First-principles data

Within r2SCAN, quasi-harmonic to first order, at constant pressure, with the electrons' part, if any, ScZr4B4C3 in P-3m1 is found to have a r2SCAN isobaric heat capacity at 300 K of 216 J/(mol K).
Within PBEsol+DMFT, the (001) surface of Ti2VCN2 in I4/mmm (12.7 Å film) is found to have an electronic specific-heat coefficient γ of 8.886 mJ/(mol K²).
YScAu6 in C2/m was studied in r2SCAN meta-GGA, where its E_above_hull equals 58 meV atom⁻¹, its atomisation energy per atom equals 4.25 eV atom⁻¹, its DOS at the Fermi level equals 0.43 per eV per atom, its band-structure Sommerfeld coefficient γ_band equals 8.16 mJ/(mol K²), its crystallographic density Dx equals 14.41 g/cm^3 and its energy of formation including the spin-orbit interaction equals -0.677 eV atom⁻¹.
amorphous (Ta2O5)0.396(SiO2)0.313(Al2O3)0.097(TiO2)0.194 was studied in r2SCAN+rVV10 (remark: a learned potential made the glass), where its vibrational entropy at 300 K equals 2.16 k_B per atom and its ZPVE equals 81.0 meV atom⁻¹.
MgSi2 in R-3m was studied in DFT (PBEsol), where its S at 298.15 K equals 78.00 J/(mol K).
Within r2SCAN meta-GGA, Ti2NbPt9 in P4/mmm is found to have an E_above_hull of 55 meV atom⁻¹, an atomisation energy per atom of 6.38 eV atom⁻¹, a DOS at the Fermi level of 0.66 per eV per atom, a band-structure Sommerfeld coefficient γ_band of 18.5 mJ/(mol K²), a crystallographic density Dx of 17.6 g/cm^3 and an energy of formation including the spin-orbit interaction of -0.781 eV atom⁻¹.
Within r2SCAN meta-GGA, Al5C3N in P6_3mc is found to have a V(300 K) of 11.41 A^3/atom, a theoretical density at a temperature of 300 K of 2.99 g/cm^3, a static bulk modulus of 176 GPa, a bulk modulus at 0 K of 171 GPa, a bulk modulus at 300 K of 170 GPa and a Cp at 300 K of 148.5 J/(mol K). In experiments on Al5C3N (P63mc), the volume is 11.22 Å³/atom (diffraction) and the density is 3.039 g/cm³ (X-ray density, X-ray diffraction).
PdZnIn in Cmcm was studied in r2SCAN meta-GGA, where its E_above_hull equals 28 meV atom⁻¹, its atomisation energy per atom equals 3.10 eV atom⁻¹, its DOS at the Fermi level equals 0.27 per eV per atom, its band-structure Sommerfeld coefficient γ_band equals 1.92 mJ/(mol K²) and its crystallographic density Dx equals 9.20 g/cm^3.
amorphous H32N31B22Si15 (ρ = 2.492 g/cm³) was studied in r2SCAN+rVV10 (remark: a learned potential made the glass), where its vibrational entropy at 300 K equals 0.825 k_B per atom and its ZPVE equals 172 meV atom⁻¹.
Within r2SCAN meta-GGA, Ba3Au3O in C2/m is found to have an E_above_hull of 70 meV atom⁻¹, an atomisation energy per atom of 4.04 eV atom⁻¹, a DOS at the Fermi level of 0.62 per eV per atom, a band-structure Sommerfeld coefficient γ_band of 10.22 mJ/(mol K²), a crystallographic density Dx of 7.94 g/cm^3 and an energy of formation including the spin-orbit interaction of -1.271 eV atom⁻¹.
Within PBEsol+DMFT, SrCoRh4P2 in Immm is found to have an electronic specific-heat coefficient γ of 15.056 mJ/(mol K²).
Within r2SCAN meta-GGA, Ta3V2W4 in P-3m1 is found to have an E_above_hull of 109 meV atom⁻¹, an atomisation energy per atom of 7.26 eV atom⁻¹, a DOS at the Fermi level of 0.88 per eV per atom, a band-structure Sommerfeld coefficient γ_band of 18.63 mJ/(mol K²), a crystallographic density Dx of 15.97 g/cm^3 and an energy of formation including the spin-orbit interaction of -0.024 eV atom⁻¹.
Within r2SCAN meta-GGA, HfRuAl5 in P4/mmm is found to have an E_above_hull of 52 meV atom⁻¹, an atomisation energy per atom of 4.90 eV atom⁻¹, a DOS at the Fermi level of 0.35 per eV per atom, a band-structure Sommerfeld coefficient γ_band of 5.74 mJ/(mol K²), a crystallographic density Dx of 5.89 g/cm^3 and an energy of formation including the spin-orbit interaction of -0.526 eV atom⁻¹.
Within PBEsol+DMFT, TiAu3 in R-3m is found to have an electronic specific-heat coefficient γ of 35.372 mJ/(mol K²).
LiBaSb in P6_3/mmc was studied in r2SCAN+rVV10, where its vibrational entropy S_vib at T = 50 K equals 20.7 J/(mol K), its vibrational entropy S_vib at T = 100 K equals 50.1 J/(mol K), its vibrational entropy S_vib at T = 200 K equals 90.9 J/(mol K), its vibrational entropy S_vib at T = 298 K equals 118.2 J/(mol K), its vibrational entropy S_vib at T = 600 K equals 168.6 J/(mol K) and its vibrational entropy S_vib at T = 1000 K equals 206.4 J/(mol K).
Co3FeSe4S4 in C2/m was studied in PBEsol+DMFT, where its electronic specific-heat coefficient γ equals 45.02 mJ/(mol K²).